DFT results

[HSE] K3InCl6 (P21/c): theoretical energy gap = 5.02 eV
[revPBE0] Cu2HgZrS2Te2 (C2), ε_[001] = -2.25%, uniaxial: theoretical energy gap = 1.70 eV
[HSE] ordered Sn1.5GeSi0.5N4 (R3m), uniaxially strained by +1% along [1-100], zero transverse strain: theoretical energy gap = 1.93 eV
[DFT-LDA] In4Ga2Te3Se3 (Cm), nanosheet, layer number N = 1: theoretical energy gap = 1.11 eV
[rSCAN] ordered Mg0.5Zn0.5O (P3m1), ε_[11-20] = -3%, uniaxial: theoretical energy gap = 2.27 eV [experimental value: Mg0.5Zn0.5O (alloy): band gap 4.5 eV (film, metastable solid solution)]
[GGA-PBEsol] AlB2-type chromium diboride, ε_[0001] = +1%, uniaxial: theoretical energy gap = 0.00 eV [experimental value: unstrained CrB2 (P6/mmm): band gap 0 eV (a metal, no gap)]
[HSE] La3AuGeS7 (P63): theoretical energy gap = 2.67 eV
[r2SCAN+rVV10] LiSr2PaS5 (Cmc21): theoretical energy gap = 1.54 eV
[B3PW91] Li2RaGeSe4 (I-42m), ε_biax = -1.6% in the (001) plane: theoretical energy gap = 2.85 eV
[HSE] CdTiO3 (cadmium titanate) (Pmc21): theoretical energy gap = 3.97 eV [experimental value: CdTiO3 (Pnma): band gap 2.8 eV (powder, diffuse reflectance)]
[r2SCAN+rVV10] GaSiAsO5 (P1): theoretical energy gap = 3.70 eV
[HSE] AgVTeO5 (P21/c): theoretical energy gap = 3.84 eV